Calculated properties

r²SCAN predicts that Hf3FeCu (space group Fmmm) (remark: doubtful) has a unit-cell parameter c of 14.41 Å.
r²SCAN gives Co2NbSi2 (space group I4/mmm) (+2.4% isotropic strain within the (100) plane) a unit-cell parameter c of 9.936 Å, a calculated density of 6.859 g/cm^3, a ⟨d_NN⟩ of 2.331 Å, a shortest bond length from Si to its first coordination sphere of 2.210 Å, a longest Si bond length in the first coordination shell of 2.367 Å and a lattice strain Δd/d_0 of the (100) planes of -1.934 %.
GGA-PBEsol gives MnPt9Au2 (space group P4/mmm) (+1.5% isotropic strain within the (100) plane) a unit-cell parameter c of 12.02 Å, a calculated density of 19.97 g/cm^3, a ⟨d_NN⟩ of 2.736 Å, a shortest bond length from Mn to its first coordination sphere of 2.701 Å, a longest Mn bond length in the first coordination shell of 2.764 Å and a lattice strain Δd/d_0 of the (100) planes of -2.062 %.
HSE06+D3 predicts that γ-H4NBr (space group P4/nmm) (-0.75% uniaxial strain along [100]) has a unit-cell parameter c of 4.115 Å, a calculated density of 2.426 g/cm^3, a ⟨d_NN⟩ of 1.253 Å, a shortest bond length from H to its first coordination sphere of 1.032 Å, a longest H bond length in the first coordination shell of 1.032 Å and an average lateral strain of 0.218 %. Experiment gives unstrained H4NBr (solid, Pm-3m) a density of 2.43 g/cm³ (printed as specific gravity). Experiment gives unstrained H4NBr (tetragonal, PH4I type, P4/nmm) a = 5.697, c = 4.046 Å (128 K).
r²SCAN gives Mg2GaBiO6 (space group R3) (-1.5% isotropic strain within the (10-10) plane) a unit-cell parameter c of 13.73 Å, a calculated density of 6.550 g/cm^3, a ⟨d_NN⟩ of 1.985 Å, a shortest bond length from Mg to its first coordination sphere of 2.001 Å, a longest Mg bond length in the first coordination shell of 2.157 Å and a lattice strain Δd/d_0 of the (10-10) planes of 1.146 %.
HSE predicts that Ga4AsPSb2 (space group I-4) (+1.5% [100] uniaxial strain) has a unit-cell parameter c of 11.60 Å, a calculated density of 5.184 g/cm^3, a ⟨d_NN⟩ of 2.470 Å, a shortest bond length from Ga to its first coordination sphere of 2.398 Å, a longest Ga bond length in the first coordination shell of 2.654 Å and an average lateral strain of -0.433 %.
r²SCAN predicts that CaMnRhP2 (space group I-4m2) (-1% [100] uniaxial strain) has a unit-cell parameter c of 9.911 Å, a calculated density of 5.613 g/cm^3, a ⟨d_NN⟩ of 2.434 Å, a shortest bond length from Mn to its first coordination sphere of 2.270 Å, a longest Mn bond length in the first coordination shell of 2.287 Å and an average lateral strain of 0.346 %.
r²SCAN gives V2MoO8 (space group Cmm2) (+1% biaxial strain in the (001) plane) (remark: doubtful: two programs disagree under PBEsol) a unit-cell parameter c of 4.075 Å, a shortest bond length from V to its first coordination sphere of 1.582 Å and a lattice strain Δd/d_0 of the (001) planes of -1.689 %. In the lab, V2MoO8 (Cmm2) shows a = 3.62, b = 19.4, c = 4.13 Å (diffraction, on the paper's own axes).
r²SCAN predicts that ThOsH6 (space group R-3m) (+1% isotropic strain within the (10-10) plane) has a unit-cell parameter c of 11.75 Å, a calculated density of 10.11 g/cm^3, a ⟨d_NN⟩ of 1.787 Å, a shortest bond length from Os to its first coordination sphere of 1.685 Å, a longest Os bond length in the first coordination shell of 1.685 Å and a lattice strain Δd/d_0 of the (10-10) planes of -0.574 %.
r²SCAN gives AgCuHgSnS4 (space group I-4) (+0.5% isotropic strain within the (100) plane) a unit-cell parameter c of 11.20 Å, a calculated density of 5.588 g/cm^3, a ⟨d_NN⟩ of 2.380 Å, a shortest bond length from Sn to its first coordination sphere of 2.440 Å, a longest Sn bond length in the first coordination shell of 2.441 Å and a lattice strain Δd/d_0 of the (100) planes of -0.714 %.